First-principles data

CrSbS₄ in No. 12 by r²SCAN+rVV10 → calculated single-layer band gap 0.78 eV, calculated monolayer direct band gap 1.30 eV, calculated monolayer band gap with spin-orbit coupling 0.78 eV
LaY₇O₁₂ in No. 15, temp. 300 K by DFT (r2SCAN) → cutoff frequency for 50% of the phonon heat transport 53 cm⁻¹, cutoff frequency for 90% of the phonon heat transport 147 cm⁻¹
ordered Hf₀.₇₅Ti₀.₂₅Te₂, arsenic incorporated on the tellurium sublattice (next to 3 Hf) in a sheet, sublattice concentration 1/24 by DFT (r2SCAN) → E_vac − EF 5.2 eV
PtBiAs in No. 198 by DFT (r2SCAN) → elastic stiffness constant C11 224 GPa, elastic stiffness constant C12 62.0 GPa, elastic stiffness constant C44 44.7 GPa
YFe₄Ge₂ in No. 58 by DFT (r2SCAN) → calculated band gap Eg 0.0 eV
ordered Sc₀.₂₅Al₀.₇₅N in No. 8, p-type carriers by HSE06 + SOC → thermoelectric power at 600 K and a carrier density of 1e+18 cm⁻³ 838 μV K⁻¹, thermoelectric power at 600 K and a carrier density of 1e+19 cm⁻³ 640 μV K⁻¹, thermoelectric power at 600 K and a carrier density of 1e+20 cm⁻³ 441 μV K⁻¹, thermoelectric power at 600 K and a carrier density of 1e+21 cm⁻³ 244 μV K⁻¹
Gd₂ZnO₄(100) surface in No. 12, top layer O, then O and Gd, from the bulk band edges by hybrid DFT (HSE06) → surface ionization potential 7.0 eV
dicopper selenide in No. 90 by DFT (r2SCAN) → atomic volume 19 Å3/atom [expt.: Cu2Se (F-43m): volume = 16.60 Å³/atom (diffraction)]
PtSSe/In2Se3-tet heterobilayer by r²SCAN+rVV10 with HSE06 band edges → barrier height for electrons going from In₂Se₃-tet to PtSSe 0.106 eV
BSi₂P in No. 122, pressurized to 4 GPa by PET-MAD-S 1.6 (machine-learned potential) → softest optical mode frequency at q = 0 (negative if unstable) 212.5 cm⁻¹
CoPdNi3 in Imm2, -1.2% uniaxial strain along [001] by EAM (force field) → atomic volume 12 Å3/atom
amorphous As39Se48Te13 by r²SCAN+rVV10 (remark: a learned potential made the glass) → high-frequency dielectric constant 9.87, ε(0) 14.6